Simulation summary

1. PdCu3(110) on NaInS2(10-14): r²SCAN+rVV10 (remark: this method failed a lab check: work of separation) work of interfacial separation 1.54 J/m2
2. orthorhombic Ca2IrPdZn (space group Imm2): r²SCAN free-carrier plasma frequency 4.3 eV, rms Fermi velocity 0.64 ×10⁶ m/s, electron–phonon coupling-weighted log-average phonon energy ħω_log 12 meV, root-mean-square phonon energy ħω_2 weighted by electron–phonon coupling 15 meV, λ⟨(ħω)²⟩ 50 meV², phonon energy at which the cumulative electron-phonon coupling λ(ω) reaches half its total 12 meV
3. P63mc BeO(10-10) on Fm-3m TiN(100): r²SCAN+rVV10 (remark: an idealized interface; this method failed its lab check) static (relaxed-ion) inverse interfacial capacitance -1.4 m²/F, additional equivalent oxide thickness (EOT) including ionic relaxation -0.5 Å
4. rhombohedral MoCo3Si4 (space group R3), +3% biaxial strain parallel to (10-10), zero out-of-plane strain: GAM electronic density of states near the Fermi level (within about 0.2 eV) 0.838 states/eV per atom
5. cubic CrMnIrGa (space group F-43m): r²SCAN+SOC Cr orbital moment for magnetization along the a axis 0.015 μB, Mn orbital moment for magnetization along the a axis 0.032 μB, Ir orbital moment for magnetization along the a axis -0.006 μB
6. monoclinic TaPt5 (space group C2/m), +1.5% biaxial strain parallel to (001): r²SCAN average volume per atom 15.7 Å3/atom
7. orthorhombic CaAgSb (space group Pnma), +1.5% biaxial strain parallel to (001): HSE06 average volume per atom 25.6 Å3/atom [observed: unstrained CaAgSb (Pnma): volume 24.75 Å³/atom (diffraction)]
8. orthorhombic Y2ScIn (space group Imm2): r²SCAN free-carrier plasma energy without interband screening 2.94 eV, minimum unscreened plasma energy over polarizations 2.51 eV, lowest volume plasmon energy Ep 12.49 eV, solar absorptance αs (opaque) 45 %, T_lum (film thickness 10 nm) 26 %, width of the photon-energy range with hyperbolic dispersion 0.00 eV
9. monoclinic gadolinium molybdate: r²SCAN B/G 2.58, longitudinal sound velocity 4.52 km/s, transverse acoustic velocity 2.28 km/s, average sound velocity 2.56 km/s, Debye temperature (ΘD) 318 K, theoretical minimum κL 0.88 W/m·K
10. triclinic C19H16N2O4 (space group P1): r²SCAN+rVV10 stiffness coefficient c45 -2.5 GPa, stiffness coefficient c46 -0.3 GPa, stiffness coefficient c56 0.7 GPa
11. delafossite PtCoO2: optB88-vdW (remark: without LO-TO splitting) highest phonon wavenumber at q = 0 (without LO–TO splitting) 701 1/cm [observed: highest zone-centre phonon 728 cm⁻¹ (delafossite, A1g, highest of Raman-active modes only, Raman scattering)]
12. orthorhombic Mg3PtAg (space group Cmcm): r²SCAN electronic DOS at the Fermi energy 0.31 per eV per atom
13. triclinic CuAlCOCl4 (space group P-1), negative charge carriers (e⁻): r²SCAN+SOC (remark: The electrons are so heavy that they may hop rather than move in bands, which the calculation assumes) Seebeck coefficient at 600 K and a carrier concentration of 1e+18 cm⁻³ -829 μV/K, Seebeck coefficient at 600 K and a carrier concentration of 1e+19 cm⁻³ -630 μV/K, Seebeck coefficient at 600 K and a carrier concentration of 1e+20 cm⁻³ -432 μV/K, Seebeck coefficient at 600 K and a carrier concentration of 1e+21 cm⁻³ -233 μV/K
14. Gd3NbO7 (space group Cmcm), (011) surface, ending in O over 2 O, from the bulk band edges: HSE06 CBM depth below vacuum 2.69 eV
15. C12H8Ca2O6 (space group P21/c), (011) surface, ending in O (out of HO) over H, H (out of HO) and O, from the bulk band edges: HSE06 surface ionization potential 6.05 eV
16. triclinic Sr4Br3ClI4 (space group P1): rVV10 average volume per atom 40.4 Å3/atom
17. tetragonal InSn2Bi (space group P4/mmm): r²SCAN+rVV10 theoretical Eg 0.00 eV
18. Cu3In2GaSe6 (space group C2): r²SCAN Cu–Se nearest-neighbor distance 2.41 Å, Ga–Se nearest-neighbor distance 2.44 Å, In–Se nearest-neighbor distance 2.60 Å
19. hexagonal SmCrGe3 (space group P63/mmc): r²SCAN 4p-projected electron count per Ge site in the occupied bands 2.8, Ge 4p-band center vs. EF (occupied states) -3.76 eV
20. orthorhombic NaV3(PO4)3 (space group Ima2): r²SCAN+U average Bader charge of Na 0.92 e, average Bader charge of V 1.90 e, average Bader charge of P 3.87 e, average Bader charge of O -1.52 e
21. double perovskite Sr2YIrO6 (space group P21/c): r²SCAN G-modulus 59 GPa
22. tetragonal C3A (space group I4/mmm): r²SCAN frequency of the highest optical mode at q = 0 neglecting LO–TO splitting 779 1/cm, absolute Raman efficiency of the dominant line in the 120–400 cm⁻¹ window 9.6 10⁻⁹ per cm and steradian, peak area of the strongest Raman mode in the 120–400 cm⁻¹ region normalized to the area of the entire spectrum 11 %, combined scattering efficiency of all Raman peaks from 120 to 400 cm⁻¹ (longitudinal optical phonons omitted) 38.0 10⁻⁹ per cm and steradian
23. orthorhombic zinc silicon diphosphide (space group Pna21), uniaxially strained by +0.75% along [100]: MACE-MPA-0 (machine-learned potential) average volume per atom 19.7 Å3/atom
24. rhombohedral Y4Cu3Ga (space group R-3m): r²SCAN average volume per atom 21.3 Å3/atom
25. beta-Ga2O3 (space group C2/m), Hf on Ga's site next to interstitial O: HSE06 (remark: shallow levels aren't counted) highest thermodynamically stable charge state 2 e, lower limit of the stable charge-state range -1 e
26. GaAlP2 (space group R3m), P 2p3/2 core level: HSE06 binding energy with respect to the top of the valence band 127.65 eV
27. Fr2MnI6 (space group Fm-3m): HSE06 theoretical Eg 0.00 eV
28. hexagonal ZrBe2 (space group P6/mmm): r²SCAN bulk modulus K 123 GPa
29. Mg3Ir3Si8 (space group F-43m), 193Ir Mössbauer spectrum: r²SCAN Ir IS vs. Ir metal 0.65 mm/s
30. Fe5Pb (space group Cmmm): r²SCAN density ρ 9.657 g/cm^3, average distance from each atom to its closest neighbor 2.526 Å, unit-cell edge length a 4.178 Å, lattice constant b 12.13 Å, unit-cell parameter c 3.300 Å, mean distance d_avg of the 14 nearest atoms from the Pb site 2.849 Å
31. triclinic KGdCl4 (space group P-1): r²SCAN+rVV10 shifted to the HSE06 gap 589 nm refractive index along an indicatrix axis inclined at 26° to b 1.70, principal refractive index at 589 nm (35° from a) 1.73, index of refraction at 589 nm for light polarized 3° from the c-axis 1.74
32. hexagonal NaAgIn2O4 (space group P63/mmc): r²SCAN electronic contribution to the dielectric constant 4.35, minimum optical phonon frequency at q = 0 17 1/cm, highest zone-centre vibrational frequency including the LO shift 646 1/cm, mean polar phonon frequency 340 1/cm